Calculated properties

Compound  Space group  Case  observed  Method  Remark  Result
B2NP  P-4m2  -  -  RPBE  -  conduction-band effective mass 0.31 mₑ
KCO$_{5}$N  #1  -  -  r2SCAN meta-GGA  -  formation energy per atom -1.15 eV/atom
AgPb2BiTe4  Cmmm  -  -  r2SCAN+rVV10  -  formation energy per atom -0.31 eV/atom
Co$_{2}$LiH$_{2}$  #164  double counting: fixed, kelvin: 600  -  PBEsol+DMFT at 600 K with a fixed double counting, paramagnetic  -  band gap of the paramagnetic state from DMFT 0.0 eV; DMFT mass enhancement 1.8; Sommerfeld coefficient γ per formula unit from DMFT 35.3 mJ/(mol K²); maximum single-axis long-lived local moment of the paramagnetic phase from DMFT 0.4 μ_B; largest DMFT instantaneous local moment m$_{inst}$ along the spin quantisation axis 1.47 μ_B
MgBiO$_{2}$Cl  #99  -  -  HSE06 hybrid DFT  -  calculated energy band gap 3.42 eV
LiAgO2  Cmme  -  -  r2SCAN meta-GGA  -  electronic contribution to the dielectric constant from r2SCAN 6.74
AlSc$_{2}$  #194  -  -  vdW-DF-cx  -  density of states N(E) averaged over approximately E$_{F}$ ± 0.2 eV 1.245 states/eV per atom
CaCl2F8  I422  -  -  r2SCAN meta-GGA  -  formation energy per atom -1.59 eV/atom
SnCr$_{3}$V$_{4}$  #229  -  -  DFT (PBE)  -  mass density 7.29 g/cc; energy relative to competing phases 157 meV atom⁻¹; E$_{coh}$ per atom 4.55 eV/atom; electronic DOS g(E$_{F}$) 0.48 per eV per atom
BiAgOSe  #129  -  band gap 0.95 eV (powder, diffuse reflectance)  HSE06 hybrid DFT  -  calculated energy band gap 1.14 eV
PdTaSi  #62  -  -  r2SCAN meta-GGA  -  mass density 11.70 g/cc; energy relative to competing phases 35 meV atom⁻¹; E$_{coh}$ per atom 6.20 eV/atom; electronic DOS g(E$_{F}$) 0.52 per eV per atom
CdAc$_{2}$Tl$_{2}$Se$_{5}$  #156  -  -  r2SCAN meta-GGA  -  formation energy per atom -1.46 eV/atom
PbCl2-type SnCl$_{2}$  -  -  band gap 3.9 eV (300 K, diffuse reflectance)  HSE06 hybrid DFT  -  calculated energy band gap 3.91 eV
SnRuBa$_{2}$O$_{6}$  #123  -  -  MACE-MPA-0 (machine-learned potential)  -  lowest zone-center optical phonon frequency (negative if imaginary) 77.11 cm^-1
Sn impurity in Cu at 300 °C and −0.8 GPa  -  -  -  Ours   (LDA)  positive pressure is hydrostatic tension  solute-vacancy binding energy E$_{b}$ 0.461 eV; Ω$_{rel}$ of the solute 10.2 Å^3; attempt frequency (ν*) 3.41 THz; log10 solute diff. coeff. (cm2/s) -18.10
NaBrF$_{4}$  #140  -  -  DFT (PBE)  -  mass density 3.21 g/cc; energy relative to competing phases -73 meV atom⁻¹; E$_{coh}$ per atom 2.78 eV/atom
Cr$_{3}$BC  #63  -  -  DFT (PBE)  -  shear modulus μ 168 GPa; E 423 GPa
Bi$_{2}$BaF$_{8}$  #166  -  -  DFT (PBE)  -  net magnetic moment μ 0.00 Bohr magnetons per atom
LiKO  #64  -  -  r2SCAN meta-GGA  -  net magnetic moment μ 0.00 Bohr magnetons per atom
cubic Na$_{2}$S  -  under biaxial strain of +2% in the (001) plane, other dimensions fixed  -  HSE06@PBE  -  calculated energy band gap 3.33 eV
ThKSe$_{4}$  #65  wavelength: 633, thickness: 10  -  PBEsol, from the optical spectrum  -  Drude plasma energy ħω_p 4.90 eV
Na$_{2}$GeB$_{2}$O$_{6}$  #166  -  -  r2SCAN, averaged at 300 K  -  avg. m$_{h}$* 1.50 mₑ
Pd$_{5}$Tl$_{2}$Se$_{6}$  #164  -  -  DFT (PBEsol)  -  mass density 8.81 g/cc; electronic DOS g(E$_{F}$) 0.33 per eV per atom
CaCO3  P6322  -  CaCO3 (phase not stated): formation enthalpy -1207.1 kJ/mol, or -2.5022 eV/atom (298 K, polymorph not named, listed separately from calcite)  r2SCAN meta-GGA  -  formation energy per atom -2.42 eV/atom
FeNbSb half-Heusler  -  -  -  DFT-LDA  -  lowest zone-center optical phonon frequency (negative if imaginary) 216.1 cm^-1
VCs$_{2}$F$_{4}$  #139  -  -  r2SCAN+U  -  net magnetic moment μ 0.00 Bohr magnetons per atom
HfSc$_{2}$CaO$_{6}$  #146  -  -  r2SCAN meta-GGA  -  mass density 5.40 g/cc
Li  Im-3m  +1.6% biaxial strain in the (001) plane  unstrained Li (bcc, Im-3m): density 0.53 g/cm³ (298 K)  DFT (PBEsol)  -  mass density 0.572 g/cc; mean nearest-neighbour (NN) spacing 2.971 Å; shortest bond length from Li to its first coordination sphere 2.971 Å; longest Li–neighbour distance in the first coordination sphere 2.971 Å; out-of-plane strain normal to (001) -3.578 %
CrBe3  P63/mmc  -  -  r2SCAN meta-GGA  -  cell volume per atom 9.1 Å³ per atom
B2 PdMn  -  (110) surface, 17.4 Å thin film  -  DFT-LDA  not the ground state  work function Φ 4.85 eV
CuSn$_{2}$O$_{3}$  #129  -  -  rev-vdW-DF2  -  density of states N(E) averaged over approximately E$_{F}$ ± 0.4 eV 0.219 states/eV per atom
AuLuS$_{2}$  #14  -  -  r2SCAN meta-GGA  -  mass density 8.03 g/cc; energy relative to competing phases 67 meV atom⁻¹; E$_{coh}$ per atom 4.84 eV/atom